Computed values

Task: estimate the r²SCAN+rVV10 result for Tl$_2$Hg$_2$ZnSe$_4$ (space group #15).
Answer: volume 26.6 Å³/atom

Q: What does MACE-MPA-0 (machine-learned potential) give for antiperovskite Rb$_3$AuO?
A: The volume is 34.1 Å³/atom.
Experiment gives it a volume of 33.29 Å³/atom (diffraction).

Q: What does r²SCAN give for Li$_2$PtSi$_2$ (space group #141)?
A: The volume is 14.5 Å³/atom.

Task: estimate the r²SCAN result for ScPd$_5$Al$_2$ (space group #139).
Answer: volume 14.9 Å³/atom

Q: What does r²SCAN give for ZrNbC$_2$ (space group #164)?
A: The volume is 12.8 Å³/atom.

Q: What does r²SCAN+rVV10 give for Cd$_2$Ta(BO$_3$)$_3$ (space group #15)?
A: The volume is 10.7 Å³/atom.

Task: estimate the r²SCAN result for KLi$_2$Be$_3$P$_3$ (space group #12).
Answer: volume 17.5 Å³/atom

Q: What does r²SCAN give for ZrTi$_3$Si$_3$Ge (space group #6) (under biaxial strain of +1.2% in the (001) plane)?
A: The volume is 16.1 Å³/atom.

Q: What does r²SCAN give for Ba$_3$SrTa$_2$O$_9$ (space group #150)?
A: The volume is 15.5 Å³/atom.
When Ba3SrTa2O9 (P63/mmc) is measured, the volume is 16.34 Å³/atom (diffraction).

Task: estimate the optB88-vdW result for BiSbSi2Se6 (space group R3).
Answer: volume 27.4 Å³/atom

Task: estimate the PET-OMAD-S (machine-learned potential) result for NbW$_3$ (space group #221).
Answer: volume 16.5 Å³/atom

Task: estimate the PET-MAD-S 1.6 (machine-learned potential) result for perovskite KZnF$_3$ (3 GPa).
Answer: volume 12.8 Å³/atom
In experiments on KZnF3 (Pm-3m) at ambient pressure, the volume is 13.29 Å³/atom (diffraction).

Task: estimate the r²SCAN result for Ga$_3$Si$_5$P$_2$ (space group #160).
Answer: volume 20.5 Å³/atom

Task: estimate the r²SCAN result for Ni$_{16}$N$_3$ (space group #166).
Answer: volume 10.1 Å³/atom

Q: What does r²SCAN give for NdCrOS (space group #129)?
A: The volume is 17.1 Å³/atom.

Task: estimate the HSEsol result for Cs$_2$Pt$_3$Se$_4$ (space group #69).
Answer: volume 28.8 Å³/atom